Simulation summary

r2SCAN+rVV10 gives MnCrO3 (Cc) a calculated bandgap energy of 0.71 eV.
HSE06 predicts that wurtzite ZnTe (P63mc) has a calculated bandgap energy of 2.18 eV. Measurements on ZnTe (P63mc) find a band gap of 2.3 eV (nanostructure, micro-photoluminescence of single nanowires at room temperature).
HSE06 predicts that NaTl2InF6 (Fm-3m) has a calculated bandgap energy of 5.60 eV.
HSEsol gives K2PtAs2 (Cmcm) a calculated bandgap energy of 0.92 eV.
GW (G0W0 from PBEsol) gives rock-salt SrSe (Fm-3m) (+1.5% uniaxial strain along [001], other dimensions held) a calculated bandgap energy of 3.46 eV. Measurements on unstrained SrSe (NaCl type, Fm-3m) find a band gap of 3.81 eV (single crystal, 2 K, indirect, X conduction band to Gamma valence band).
HSE06 gives TlBiCdTe3 (Cmcm) a calculated bandgap energy of 1.22 eV.
r²SCAN predicts that theta-tantalum(III) nitride (+3% strain applied along the [0001] axis) has a calculated bandgap energy of 0.00 eV. Experiment gives unstrained TaN (ε, hexagonal, P-62m) a band gap of 0 eV (a metal, no gap).
mBJ gives hexagonal gallium mononitride (+1.5% equibiaxial strain in (0001), other strain components zero) a calculated bandgap energy of 2.93 eV. Experiment gives unstrained GaN (hexagonal, P63mc) a band gap of 3.4 eV.